| compound | symmetry | theory | result | observed |
|---|---|---|---|---|
| Al1 Cd1 Ga1 Se4 | I4̄ | r2SCAN+rVV10 shifted to the HSE06 gap | long-wavelength refractive index 2.48; ε∞ 6.13; real part of the complex refractive index at 589 nm 2.64; Δn(λ → ∞) 0.004; optical anisotropy Δn (589 nm) 0.004; E_onset (direct absorption, α = 1/μm) 2.71 eV | - |
| Pt3Al | I4/mmm | DFT-r2SCAN | ΔEf -0.60 eV atom⁻¹ | Pt3Al (P4/mbm): formation enthalpy = -280 kJ/mol, or -0.7255 eV/atom (quoted from the de Boer 1988 and Pretorius 1991 compilations) |
| Cl6 Na1 Np1 Tl1 | P3̄1c | DFT-HSE06 | calculated smallest direct band-gap energy Eg,dir 3.09 eV | - |
| orthorhombic CaSc₂O₄ (001) deposited on cubic PbTe (100) | - | r2SCAN+rVV10 | work per unit area to separate the interface into two free surfaces 0.648 J/m2; d_min (film–substrate) 2.41 angstrom; interfacial dipole energy -0.746 eV | - |